{"compound": "Ba2CuAu6Sn", "space_group": "C2/m, no. 12", "method": "r²SCAN", "computed band-gap energy [eV]": 0.0}
{"compound": "PbGe2S2Se", "space_group": "Cmc21, no. 36", "system": "constrained to the PbSn2S2Se lattice", "method": "HSE", "computed band-gap energy [eV]": 1.8}
{"compound": "CmTeI", "space_group": "Pmmn, no. 59", "method": "r2SCAN+rVV10", "computed band-gap energy [eV]": 1.9}
{"compound": "In3Al2N3As2", "space_group": "R3m, no. 160", "method": "HSE", "computed band-gap energy [eV]": 0.0}
{"compound": "ZnSn2Sb2", "space_group": "I41/amd, no. 141", "method": "HSE06+D3", "computed band-gap energy [eV]": 0.0}
{"compound": "PtSnGe", "space_group": "F-43m, no. 216", "method": "HSE", "computed band-gap energy [eV]": 0.0}
{"compound": "CV2", "space_group": "P-3m1, no. 164", "system": "+2.4% uniaxial strain parallel to [0001]", "method": "HISS", "computed band-gap energy [eV]": 0.0, "measured": "unstrained VC0.5 (alloy, orthorhombic, Pbcn): band gap = 0 eV (a metal, no gap)"}
{"compound": "CdO", "space_group": "F-43m", "method": "HSE", "computed band-gap energy [eV]": 1.0, "measured": "CdO (Fm-3m): optical gap = 2.1 eV (mostly optical gaps, may exceed electronic gap)"}
{"compound": "Sr2Pd5As3", "space_group": "Ibam, no. 72", "method": "r²SCAN", "computed band-gap energy [eV]": 0.0}
{"compound": "TlAgCa2Br6", "space_group": "R3", "method": "HSE", "computed band-gap energy [eV]": 4.4}
{"compound": "Ti3Fe2Pd", "space_group": "P4/mmm, no. 123", "method": "rSCAN", "computed band-gap energy [eV]": 0.0}
{"compound": "TaNiGe", "space_group": "P63mc", "method": "LDA", "computed band-gap energy [eV]": 0.0}
{"compound": "CsNpNbO6", "space_group": "Imma, no. 74", "method": "HSE", "computed band-gap energy [eV]": 3.2}
{"compound": "Cs2SeI2Br4", "space_group": "I4/mmm", "method": "HSE", "computed band-gap energy [eV]": 0.9}
{"compound": "V3N", "space_group": "P-6m2", "system": "on the lattice of Mn3N", "method": "PBEsol+DMFT", "computed band-gap energy [eV]": 0.0, "measured": "unstrained V3N (phase not stated): band gap = 0 eV (metallic, no gap)"}
{"compound": "PbTa4O11", "space_group": "R32", "method": "HSE", "computed band-gap energy [eV]": 4.5, "measured": "PbTa4O11 (R3): band gap = 3.8 eV (powder)"}
{"compound": "Sb2SSe2", "system": "isolated sheet, bilayer, parallel stacking, Se over Se", "method": "HSE03", "computed band-gap energy [eV]": 0.7}
{"compound": "PdSeS", "space_group": "P212121, no. 19", "method": "r2SCAN+rVV10", "computed band-gap energy [eV]": 0.1, "measured": "PdSeS (PdS2 type): band gap = 0.65 eV"}
{"compound": "ordered MoSe0.5S1.5", "space_group": "P3m1, no. 156", "method": "HSE", "computed band-gap energy [eV]": 1.2, "measured": "MoSe0.5S1.5 (alloy, P63/mmc): optical gap = 1.79 eV (1 layer, photoluminescence)"}
{"compound": "ZnCdHg3S2Te3", "space_group": "Pm", "system": "+1% biaxial strain in the (001) plane", "method": "r2SCANh", "computed band-gap energy [eV]": 0.2}
{"compound": "Mg2Co3AlS8", "space_group": "R-3m", "method": "HSE", "computed band-gap energy [eV]": 2.0}
{"compound": "(010) K2AgAuS2 surface", "space_group": "C2/m, no. 12", "system": "film 9.5 angstroms in thickness", "method": "HISS", "computed band-gap energy [eV]": 3.4}
{"compound": "Na2SrGeI6", "space_group": "R3, no. 146", "method": "PBEsol+D3", "computed band-gap energy [eV]": 2.9}
{"compound": "K4U3Se9", "space_group": "P321, no. 150", "method": "r2SCAN+rVV10", "computed band-gap energy [eV]": 0.8}